DFT results

compound	space group	system	functional	remark	result	experimental value
SrMg2Sb2	P-3m1	+2% biaxial strain in the (0001) plane, other dimensions held	HSE06@PBE	-	calculated E_g 1.38 eV	-
SrBe3O4	P-62c	-	r2SCAN	-	volume 10.2 Å^3/atom	volume = 10.21 Å³/atom (diffraction)
PuOI	P4/nmm	-	r2SCAN+rVV10	-	enthalpy of formation -2.71 eV/atom	-
YC6	Pm-3m, #221	-	TPSS	without LO-TO splitting	highest phonon wavenumber at q = 0 (without LO–TO splitting) 1492 cm^-1	-
Pb2LiKTe3	R3m, #160	-	r2SCAN, of the electrons alone, at long wavelengths	-	RI 3.072; birefringence δ 0.718	-
CrB-type TiB	-	-	r2SCAN	-	calculated density 4.60 g/cm^3; signed distance to the hull of all other phases (positive above) -14 meV per atom; crystal binding energy relative to isolated atoms 6.31 eV/atom; DOS at the Fermi level 0.46 per eV per atom	TiB (Pnma): density = 4.5 g/cm³, cohesive energy = 6.05 eV per atom (298 K)
MoTaCAs	P3m1, #156	-	r2SCAN	-	enthalpy of formation -0.20 eV/atom	-
TaWC2	Pmm2, #25	-	r2SCAN	-	volume 10.9 Å^3/atom	-